Calculated properties

Crystal; Space group; Case; Method; Remark; Result; experimental value
Y5Ni2Ag; I4/mcm; -; DFT (r2SCAN); elastically unstable; "C11 67.8 GPa; C12 70.6 GPa; C13 49.6 GPa; C33 75.7 GPa; C44 17.5 GPa; C66 9.8 GPa"; -
monoclinic Ca2Nb2O7; -; -; DFT (r2SCAN); -; formation enthalpy -3.2 eV/atom; formation enthalpy -3346 kJ/mol, or -3.153 eV/atom (298.15 K)
Ca9Nb2O9; I4/mmm; -; DFT (r2SCAN); -; "ρ 3.97 g/cc; energy relative to the most stable decomposition products 93 meV per atom; atomisation energy per atom 5.66 eV/atom; total DOS at the Fermi energy 0.23 per eV per atom"; -
MgV2O6; C2/c; at 600 K; DFT (r2SCAN); -; "lattice thermal conductivity (kL) 2.0 W/(m K); lattice contribution to thermal conductivity in the isotopically pure limit 2.0 W/(m K); κ_lat (grain size 100 nm) 1.9 W/(m K); lattice thermal diffusivity 0.72 mm²/s; isochoric volumetric heat capacity 2.75 MJ/(m³ K); heat-capacity-weighted anharmonic phonon linewidth as a percentage of frequency 6.7"; -
Pd2CuSn2; P-3m1; -; HISS+SOC; -; theoretical E_gap 0.0 eV; -
MgIrB; P-6m2; -; DFT (r2SCAN); -; "CIELAB lightness 72; a* (CIELAB colour) 11; yellowness (b*) -8; colour coordinate C* (CIELAB) 14"; -
BaSrZnAs2; Cmc2_1; -; r2SCAN+rVV10; -; volume 28 Å³ per atom; -
Tl3CeSc2S6; C2/m; -; r2SCAN+rVV10 shifted to the HSE06 gap; -; "long-wavelength refractive index 2.51; high-frequency dielectric constant 6.31; n at 589 nm 2.66; birefringence Δn at long wavelengths 0.087; birefringence at 589 nm 0.117; lowest photon energy with direct absorption coefficient α_dir ≥ 1 μm⁻¹ 2.33 eV"; -
Nb2VRh9; P4/mmm; -; DFT (r2SCAN); -; "electron occupation of the 4d subshell per niobium atom 4.0; barycentre of the filled part of the Nb 4d band referenced to the Fermi energy -3.31 eV; electron occupation of the 3d subshell per vanadium atom 3.7; barycentre of the filled part of the V 3d band referenced to the Fermi energy -2.40 eV; electron occupation of the 4d subshell per rhodium atom 8.2; barycentre of the filled part of the Rh 4d band referenced to the Fermi energy -3.11 eV"; -
Sc3S; Cmcm; -; DFT (r2SCAN); -; bulk modulus B 74 GPa; -
Hf3Zn2In; P4/mmm; -; DFT (r2SCAN); -; lowest optical-branch frequency at the BZ center (negative for an imaginary mode) 63.57 cm-1; -
B1 BaTe; -; Ba(i) defect, growth conditions most conducive to defect formation; r2SCAN+rVV10 with HSE06 band edges; further charges may be stable; "energy of formation for net charge +2 with the electron chemical potential at the VBM -1.14 eV; energy of formation for net charge +1 with the electron chemical potential at the VBM 0.93 eV"; -
Lu8O8H7F; R3m; at 10 GPa; r2SCAN+SOC; -; theoretical E_gap 3.4 eV; -
K2MgSiS4; I-42m; -; DFT (PBEsol); without LO-TO splitting; top zone-centre optical mode 504 cm-1; -
Sr2CuIn3; P3m1; -; r2SCAN+rVV10; -; bulk modulus B 40 GPa; -
Ruddlesden-Popper Ca3Ti2O7; -; T = 300 K; DFT (r2SCAN); -; "κL along a 3.3 W/(m K); phonon thermal conductivity along b 3.6 W/(m K); LTC along the c-axis 3.6 W/(m K)"; -
CuPd(110) on TiSi2(010) (C54 structure); -; -; r2SCAN+rVV10; -; interfacial separation 1.53 Å; -
TiF4; C2/c; T = 300 K; r2SCAN+rVV10; -; "cubic anharmonic force as a percentage of the harmonic force at classical thermal displacements 18; percent 4-phonon contribution to τ⁻¹ of heat-carrying phonons 27; tunnelling contribution as a percentage of thermal conductivity 19"; -
KTlIn2Cl8; I-4; -; r2SCAN+rVV10; -; "Vzz at the K nucleus 0.028 ×10²¹ V/m²; asymmetry parameter η of the K EFG tensor 0.00; modulus of the potassium nuclear quadrupole coupling e²Qq/h 0.041 MHz; highest zero-field quadrupole resonance frequency of the K nuclei 0.020 MHz; Vzz at the Tl nucleus -0.131 ×10²¹ V/m²; asymmetry parameter η of the Tl EFG tensor 0.00"; -
Mg14ZnCrO16; Pmmm; -; r2SCAN+U; -; "density-of-states mass of conduction electrons 2.3 m₀; conduction-band effective DOS at room temperature 8.7e+19 cm^-3; energy separation to the next conduction band of the same spin 0.24 eV; energy of the opposite-spin conduction band minimum above the CBM 0.29 eV; effective mass of holes 8.2 m₀; hole density-of-states effective mass 5.0 m₀"; -
β-CsBiS2; P2_1/c; -; r2SCAN+rVV10 shifted to the HSE06 gap; -; "long-wavelength refractive index 2.42; high-frequency dielectric constant 5.87; n at 589 nm 2.65; birefringence Δn at long wavelengths 0.240; birefringence at 589 nm 0.333; lowest photon energy with direct absorption coefficient α_dir ≥ 1 μm⁻¹ 2.63 eV"; -
Na2CuF4; P21/c; at 300 K; DFT (r2SCAN); -; "upper cut-off frequency enclosing 50% of the integrated spectral thermal conductivity κ(ω) 66 cm-1; upper cut-off frequency enclosing 90% of the integrated spectral thermal conductivity κ(ω) 214 cm-1"; -
HfTiCu; P4/nmm; -; DFT (r2SCAN); -; density of states within about 0.2 eV of the Fermi energy 0.499 states/eV per atom; -
LiH3N3C3O3Cl; R3m; neutral V(O) defect, 28-atom simulation cell, with respect to the elemental phases; r2SCAN+D3(BJ); doubtful: it relaxed to a cell whose proportions differ from the given one's by over 8%; formation enthalpy 4.4 eV; -